Simulation summary

## wolframite-type GaTaO4 [P2/c], +1% uniaxial strain along [100], other dimensions held
PBEsol results
theoretical lowest direct bandgap: 3.647 eV

## (100)-oriented Ca$_2$HfO$_4$ surface [Pbam, #55], 14.2-Å-thick slab
HISS results
theoretical lowest direct bandgap: 4.309 eV

## 1T-HfSe2 [P-3m1], +0.75% biaxial strain in the (0001) plane
M08-SO results
theoretical lowest direct bandgap: 4.476 eV
experiment: unstrained HfSe2 (1T, P-3m1): smallest direct gap 2.02 eV (reflectivity)

## Hf$_2$N$_2$O [C2/m, #12], (001) in-plane biaxial strain of +2%, no out-of-plane cell relaxation
MS2 results
theoretical lowest direct bandgap: 2.465 eV

## CsNa$_2$LaI$_6$ [R3, #146]
PBEsol results
theoretical lowest direct bandgap: 3.113 eV

## alpha-arsenic(III) selenide
TASK results
theoretical lowest direct bandgap: 2.324 eV
experiment: As2Se3 (phase not stated): smallest direct gap 2.0 eV (single crystal, 300 K, optical absorption)

## ordered Mg$_{0.5}$Zn$_{0.5}$O [P4/mmm, #123]
SCAN results
theoretical lowest direct bandgap: 3.630 eV
experiment: Mg0.5Zn0.5O (alloy, P63mc): band gap 4.5 eV (film)

## InSnS$_3$ [C2/m, #12], in the InGeS$_3$ lattice
evGW0@r²SCAN results
theoretical lowest direct bandgap: 2.353 eV

## Cs3Au2Br [Immm], at 3 GPa
vdW-DF3-opt2 results
theoretical lowest direct bandgap: 1.677 eV

## Hg$_2$Be$_3$Se$_3$Te$_2$ [Cm, #8], [010] axis strained uniaxially by +1%
HSE06 results
theoretical lowest direct bandgap: 1.445 eV
energy difference ΔE with respect to the unstrained lattice: 0.528 meV atom⁻¹
uniaxial tensile stress (negative in compression): 0.718 GPa

## KB$_3$S$_5$ [P1, #1], ε = +2.4% along [010], all other strain components zero
GW (G₀W₀@HSE06) results
theoretical lowest direct bandgap: 4.774 eV

## alpha-tellurium(IV) oxide [P4$_1$2$_1$2, #92], (110) plane strained biaxially by -2%
HISS results
theoretical lowest direct bandgap: 4.779 eV
experiment: unstrained TeO2 (alpha-TeO2 (paratellurite), P41212): smallest direct gap 3.79 eV (powder, diffuse reflectance spectroscopy)

## ordered GaP$_{0.5}$Sb$_{0.5}$ [I-42d, #122]
HSE06 results
theoretical lowest direct bandgap: 1.623 eV

## Na$_3$LuCl$_6$ [R-3, #148]
WC results
theoretical lowest direct bandgap: 5.452 eV

## GePbSi$_2$C$_3$Sn [Cm, #8]
HSE06 results
remark: doubtful
theoretical lowest direct bandgap: 0.747 eV

## AgInSTe [I2$_1$2$_1$2$_1$, #24]
HSE06 results
theoretical lowest direct bandgap: 1.151 eV

## Ti$_2$Pt$_2$GeSi [P-4m2, #115], (001) in-plane biaxial strain of +2.4%, no out-of-plane cell relaxation
Hartree-Fock results
theoretical lowest direct bandgap: 5.655 eV

## Mg2CdZnO4 [I-42m]
HSE06 results
theoretical lowest direct bandgap: 2.993 eV

## Ba2LaAsO6 [Fm-3m]
GW (G₀W₀@HSE06) results
theoretical lowest direct bandgap: 6.225 eV

## SrZnGeS$_4$ [I-4, #82]
DD-RSH-CAM results
theoretical lowest direct bandgap: 4.040 eV
experiment: SrZnGeS4 (orthorhombic, Fdd2): band gap 3.63 eV

## CSe$_2$ (carbon diselenide) [P4$_2$/mnm, #136], 6 GPa
r²SCAN+D3(BJ) results
remark: doubtful
theoretical lowest direct bandgap: 1.562 eV

## TiSe3 [Cmcm], -1.2% biaxial strain in the (010) plane
HSE06+D3(BJ) results
remark: doubtful
theoretical lowest direct bandgap: 0.602 eV

## CuBr3 [R-3m], on the lattice of AgBr3
HSE06 results
theoretical lowest direct bandgap: 0.763 eV

## HgSc2Se2Te2 [C2], biaxially strained by +3% in the (001) plane, cell otherwise fixed
r²SCAN0 results
theoretical lowest direct bandgap: 2.902 eV